Ti₅Si₄ [P4₁2₁2, no. 92] by r2SCAN, harmonic => r²SCAN-calculated S_vib at 298 K 189.9 J/(mol K), r2SCAN maximum zone-center phonon frequency without the nonanalytic correction 465 1/cm, max. imag. phonon freq. (r2SCAN, listed as negative, 0 if none) 0 1/cm, lowest zone-center optical phonon frequency from r2SCAN (imaginary modes shown as negative) 107 1/cm, r²SCAN mean phonon frequency 281 1/cm, vibrational zero-point energy at the r²SCAN level 52.2 meV atom⁻¹
SrO₂ [I4/mmm, no. 139] by r2SCAN, harmonic => r²SCAN-calculated S_vib at 298 K 86.4 J/(mol K), r2SCAN maximum zone-center phonon frequency without the nonanalytic correction 928 1/cm, max. imag. phonon freq. (r2SCAN, listed as negative, 0 if none) 0 1/cm, lowest zone-center optical phonon frequency from r2SCAN (imaginary modes shown as negative) 114 1/cm, r²SCAN mean phonon frequency 261 1/cm, vibrational zero-point energy at the r²SCAN level 48.6 meV atom⁻¹; vs lab value: standard entropy = 59 J/(mol K) (298 K), highest zone-centre phonon = 865 cm⁻¹ (powder, Raman)
NiMn₅N₅ [P4/nmm, no. 129] by r2SCAN, harmonic => r²SCAN-calculated S_vib at 298 K 214 J/(mol K), r2SCAN maximum zone-center phonon frequency without the nonanalytic correction 636 1/cm, max. imag. phonon freq. (r2SCAN, listed as negative, 0 if none) 0 1/cm, lowest zone-center optical phonon frequency from r2SCAN (imaginary modes shown as negative) 54 1/cm, r²SCAN mean phonon frequency 322 1/cm, vibrational zero-point energy at the r²SCAN level 59.9 meV atom⁻¹
Al₂TiO₅ [C2/c, no. 15] by r2SCAN, harmonic => r²SCAN-calculated S_vib at 298 K 103.2 J/(mol K), r2SCAN maximum zone-center phonon frequency without the nonanalytic correction 827 1/cm, max. imag. phonon freq. (r2SCAN, listed as negative, 0 if none) 0 1/cm, lowest zone-center optical phonon frequency from r2SCAN (imaginary modes shown as negative) 89 1/cm, r²SCAN mean phonon frequency 451 1/cm, vibrational zero-point energy at the r²SCAN level 83.9 meV atom⁻¹; vs lab value: Al2TiO5 (Cmcm): standard entropy = 109.62 J/(mol K) (298 K)
Zn₄InGaO₇ [P6₃/mmc, no. 194] by r2SCAN, harmonic => r²SCAN-calculated S_vib at 298 K 268 J/(mol K), r2SCAN maximum zone-center phonon frequency without the nonanalytic correction 638 1/cm, max. imag. phonon freq. (r2SCAN, listed as negative, 0 if none) 0 1/cm, lowest zone-center optical phonon frequency from r2SCAN (imaginary modes shown as negative) 26 1/cm, r²SCAN mean phonon frequency 333 1/cm, vibrational zero-point energy at the r²SCAN level 61.9 meV atom⁻¹
Y₆MoO₁₂ [R3̄, no. 148] by r2SCAN, harmonic => r²SCAN-calculated S_vib at 298 K 380 J/(mol K), r2SCAN maximum zone-center phonon frequency without the nonanalytic correction 761 1/cm, max. imag. phonon freq. (r2SCAN, listed as negative, 0 if none) 0 1/cm, lowest zone-center optical phonon frequency from r2SCAN (imaginary modes shown as negative) 112 1/cm, r²SCAN mean phonon frequency 334 1/cm, vibrational zero-point energy at the r²SCAN level 62.1 meV atom⁻¹
CuSn₂Sb₃ [Cc, no. 9] by r2SCAN, harmonic => r²SCAN-calculated S_vib at 298 K 252.6 J/(mol K), r2SCAN maximum zone-center phonon frequency without the nonanalytic correction 206 1/cm, max. imag. phonon freq. (r2SCAN, listed as negative, 0 if none) 0 1/cm, lowest zone-center optical phonon frequency from r2SCAN (imaginary modes shown as negative) 37 1/cm, r²SCAN mean phonon frequency 123 1/cm, vibrational zero-point energy at the r²SCAN level 22.9 meV atom⁻¹
Sr₂HfO₄ [P4₂/ncm, no. 138] by r2SCAN, harmonic => r²SCAN-calculated S_vib at 298 K 179.9 J/(mol K), r2SCAN maximum zone-center phonon frequency without the nonanalytic correction 822 1/cm, max. imag. phonon freq. (r2SCAN, listed as negative, 0 if none) 0 1/cm, lowest zone-center optical phonon frequency from r2SCAN (imaginary modes shown as negative) 44 1/cm, r²SCAN mean phonon frequency 276 1/cm, vibrational zero-point energy at the r²SCAN level 51.3 meV atom⁻¹
Ag2CdO4 [I41/amd] by r2SCAN, harmonic => r²SCAN-calculated S_vib at 298 K 170.8 J/(mol K), r2SCAN maximum zone-center phonon frequency without the nonanalytic correction 606 1/cm, max. imag. phonon freq. (r2SCAN, listed as negative, 0 if none) 0 1/cm, lowest zone-center optical phonon frequency from r2SCAN (imaginary modes shown as negative) 38 1/cm, r²SCAN mean phonon frequency 311 1/cm, vibrational zero-point energy at the r²SCAN level 57.8 meV atom⁻¹
KPt₄Ge₂ [P4₂/mnm, no. 136] by r2SCAN, harmonic => r²SCAN-calculated S_vib at 298 K 273.0 J/(mol K), r2SCAN maximum zone-center phonon frequency without the nonanalytic correction 239 1/cm, max. imag. phonon freq. (r2SCAN, listed as negative, 0 if none) 0 1/cm, lowest zone-center optical phonon frequency from r2SCAN (imaginary modes shown as negative) 63 1/cm, r²SCAN mean phonon frequency 133 1/cm, vibrational zero-point energy at the r²SCAN level 24.8 meV atom⁻¹
HfTaWB₂ [P4₂/mnm, no. 136] by r2SCAN, harmonic => r²SCAN-calculated S_vib at 298 K 110.5 J/(mol K), r2SCAN maximum zone-center phonon frequency without the nonanalytic correction 628 1/cm, max. imag. phonon freq. (r2SCAN, listed as negative, 0 if none) 0 1/cm, lowest zone-center optical phonon frequency from r2SCAN (imaginary modes shown as negative) 129 1/cm, r²SCAN mean phonon frequency 316 1/cm, vibrational zero-point energy at the r²SCAN level 58.8 meV atom⁻¹
Na2Au [I4/mcm] by r2SCAN, harmonic => r²SCAN-calculated S_vib at 298 K 128.7 J/(mol K), r2SCAN maximum zone-center phonon frequency without the nonanalytic correction 179 1/cm, max. imag. phonon freq. (r2SCAN, listed as negative, 0 if none) 0 1/cm, lowest zone-center optical phonon frequency from r2SCAN (imaginary modes shown as negative) 69 1/cm, r²SCAN mean phonon frequency 116 1/cm, vibrational zero-point energy at the r²SCAN level 21.5 meV atom⁻¹
Li₅Sr₂Mg₂O₂F₉ [P2₁/m, no. 11] by r2SCAN, harmonic => r²SCAN-calculated S_vib at 298 K 400 J/(mol K), r2SCAN maximum zone-center phonon frequency without the nonanalytic correction 696 1/cm, max. imag. phonon freq. (r2SCAN, listed as negative, 0 if none) 0 1/cm, lowest zone-center optical phonon frequency from r2SCAN (imaginary modes shown as negative) 22 1/cm, r²SCAN mean phonon frequency 308 1/cm, vibrational zero-point energy at the r²SCAN level 57.2 meV atom⁻¹
ZrCoBe [Cmcm, no. 63] by r2SCAN, harmonic => r²SCAN-calculated S_vib at 298 K 76.2 J/(mol K), r2SCAN maximum zone-center phonon frequency without the nonanalytic correction 491 1/cm, max. imag. phonon freq. (r2SCAN, listed as negative, 0 if none) 0 1/cm, lowest zone-center optical phonon frequency from r2SCAN (imaginary modes shown as negative) 151 1/cm, r²SCAN mean phonon frequency 249 1/cm, vibrational zero-point energy at the r²SCAN level 46.3 meV atom⁻¹
TlUO₃ [Pm3̄m, no. 221] by harmonic phonons (r2SCAN, with PBEsol+U's Born charges) => r²SCAN-calculated S_vib at 298 K 160.0 J/(mol K), harmonic heat capacity C_V at 298 K (r2SCAN) 110.5 J/(mol K), r2SCAN maximum zone-center phonon frequency without the nonanalytic correction 396 1/cm, max. imag. phonon freq. (r2SCAN, listed as negative, 0 if none) 0 1/cm, lowest zone-center optical phonon frequency from r2SCAN (imaginary modes shown as negative) 62 1/cm, r²SCAN mean phonon frequency 220 1/cm
C14 Laves phase KAu2 [P63/mmc] by r2SCAN, harmonic => r²SCAN-calculated S_vib at 298 K 142.8 J/(mol K), r2SCAN maximum zone-center phonon frequency without the nonanalytic correction 158 1/cm, max. imag. phonon freq. (r2SCAN, listed as negative, 0 if none) 0 1/cm, lowest zone-center optical phonon frequency from r2SCAN (imaginary modes shown as negative) 33 1/cm, r²SCAN mean phonon frequency 94 1/cm, vibrational zero-point energy at the r²SCAN level 17.5 meV atom⁻¹